Laboratory data

compound	volume of the conventional unit cell (lab-measured)
CeSi2Au2 (I4/mmm, 10 atoms per cell, diffraction)	188.9 Å³, or 18.89 Å³ per atom
ZnGaInS4 (defect chalcopyrite, I-4, 14 atoms per cell)	294.9 Å³, or 21.07 Å³ per atom
Hg2Ni2F6O (Fd-3m, 88 atoms per cell, diffraction)	1101 Å³, or 12.51 Å³ per atom
CaMn2Ge2 (I4/mmm, 10 atoms per cell)	189.2 Å³, or 18.92 Å³ per atom
Er4Si9Ir13 (Pmmn, 52 atoms per cell, diffraction)	805.7 Å³, or 15.49 Å³ per atom
YbS (Fm-3m, Z = 4, polycrystal, 300 K, X-ray diffraction)	183.8 Å³, or 22.98 Å³ per atom
Ti3InC (perovskite, Pm-3m, 5 atoms per cell)	74.04 Å³, or 14.81 Å³ per atom
EuPd2Sb2 (P4/nmm, 10 atoms per cell)	225.8 Å³, or 22.58 Å³ per atom
FeMo3S4 (P-1, Z = 2, diffraction)	268.6 Å³, or 16.79 Å³ per atom
Zr2Cs(PO4)3 (rhombohedral, R-3c, hexagonal axes, 108 atoms per cell)	1600 Å³, or 14.81 Å³ per atom
NaIn (NaTl type, Fd-3m, 16 atoms per cell)	389 Å³, or 24.31 Å³ per atom
Cs2AgGdCl6 (elpasolite (cubic K2NaAlF6 type), Fm-3m, Z = 4, powder X-ray diffraction)	1245 Å³, or 31.13 Å³ per atom
Po (simple cubic, Pm-3m, 1 atom, 298 K)	38.27 Å³, or 38.27 Å³ per atom
Gd2O3 (bixbyite, Ia-3, Z = 16)	1266 Å³, or 15.82 Å³ per atom
LuNi4Sn (F-43m, Z = 4, diffraction)	340.2 Å³, or 14.18 Å³ per atom
PrB4 (UB4 type, P4/mbm, 20 atoms per cell)	216.4 Å³, or 10.82 Å³ per atom